Calculated properties

DFT (r2SCAN) gives CaAg2Zn10 (Fmmm) a field gradient Vzz (Ca) of -0.67 ×10²¹ V/m², a field gradient's asymmetry (Ca) of 0.79, a quadrupole coupling size (Ca) of 0.657 MHz, a highest NQR line (Ca) of 0.131 MHz, a field gradient Vzz (Ag) of -4.90 ×10²¹ V/m² and a field gradient's asymmetry (Ag) of 0.29.

As measured, CuV2O6 (P-1) has an ordered moment of 0.7 μB (triclinic, for Cu, 0 K, powder neutron diffraction with NMR extrapolation). r2SCAN+U predicts that copper metavanadate (P-1) (remark: the magnetic order is undecided) has a largest atomic moment of 0.71 μB, a magnetisation of 0.11 T and a lead of parallel spins over the best other order of 0.0 meV per magnetic atom.

hybrid DFT (HSE06) predicts that a sheet of Ge2S3Se has a calculated band gap of 0.9 eV.

r2SCAN+U gives UNaICl4 (C2/m) a magnetisation of 0.087 T.

r2SCAN+rVV10 gives NbHgTlBr6 (P-31c) a formation energy of -0.8 eV/atom.

DFT (r2SCAN) predicts that AuPd2Cr (P4/mmm) has a formation energy of -0.2 eV/atom.

DFT (r2SCAN) predicts that a K-for-Sr substitution in AuCa2Sr2 (C2/m) (1 out of 12) (remark: doubtful: the cells may differ in a second way, such as a distortion that only some of them made, so their differences needn't come from the stated change) has a density of states within about 0.4 eV of the Fermi level of 0.949 states/eV per atom.

TM predicts that Y3Au2CuAl3 (P-62m) (remark: doubtful: it includes the strain energy of another functional's geometry) has a formation energy of -0.7 eV/atom.